We ran r²SCAN on MgAu$_{4}$Sn (space group F$\bar{4}$3m) and found that its density of states within about 0.2 eV of the Fermi level is 0.274 states/eV per atom. When K$_{2}$Na$_{2}$F$_{5}$ (space group C2/m) is calculated with HSE, the sizes of the largest moments within atomic spheres (F) is 0.58 μB. We ran r2SCAN+rVV10 on Y$_{2}$Te$_{3}$ (010) (space group Immm) and found that its surface energy is 0.46 J/m². In experiments on SiO2 (P3221), the volume is 12.55 Å³/atom (diffraction). We ran r²SCAN on SiO$_{2}$ (space group C2) and found that its volume is 14.9 Å³ per atom. When NbCrPt$_{6}$ (space group P$\bar{6}$m2) is calculated with r²SCAN (remark: doubtful: two programs disagree under PBEsol), the mean distance to the nearest neighbour is 2.780 Å and the lattice constant a is 5.567 Å. When Sb$_{2}$Se (space group P2/m) is calculated with r2SCAN+rVV10, the mean Bader basin volume (Sb) is 27.2 Å³ and the mean Bader basin volume (Se) is 27.4 Å³. When LaPtSn (space group P-6m2) (-3.6% biaxial strain in the (11-20) plane) is calculated with HSEsol (remark: doubtful), the energy relative to the unstrained cell is 22.50 meV/atom. We ran HSE on Cs$_{2}$GeOSeS (space group C2/m) and found that its calculated least direct gap is 3.70 eV and its calculated band gap with spin-orbit coupling is 3.60 eV. We ran r2SCAN with HSE06 band edges on an arsenic atom occupying a sulfur lattice site in 2H beta-CuSCN (in equilibrium with the phases into which the crystal would decompose) (remark: further charges may be stable) and found that its formation energy with Fermi level in mid gap is 1.00 eV. We ran r²SCAN on Ca2PdP3 (space group P21/c) and found that its volume is 20.2 Å³ per atom. We ran HSE on a lithium atom occupying a strontium lattice site in Sr$_{2}$Ti$_{3}$O$_{8}$ (space group C2/m) and found that its transition level above valence band (+2/+1) is 0.88 eV, its transition level below conduction band (+2/+1) is 3.61 eV, its transition level above valence band (+1/-1) is 1.35 eV and its transition level below conduction band (+1/-1) is 3.15 eV. We ran r²SCAN on PdSe$_{2}$ (space group C2/c) (at 600 K) and found that its lattice thermal conductivity is 3.9 W/(m K), its isotopically pure lattice thermal conductivity is 4.0 W/(m K), its lattice thermal conductivity in 100 nm grains is 3.0 W/(m K), its lattice thermal diffusivity is 2.0 mm²/s, its isochoric heat capacity is 1.95 MJ/(m³ K) and its heat capacity weighted anharmonic linewidth percent of frequency is 1.6.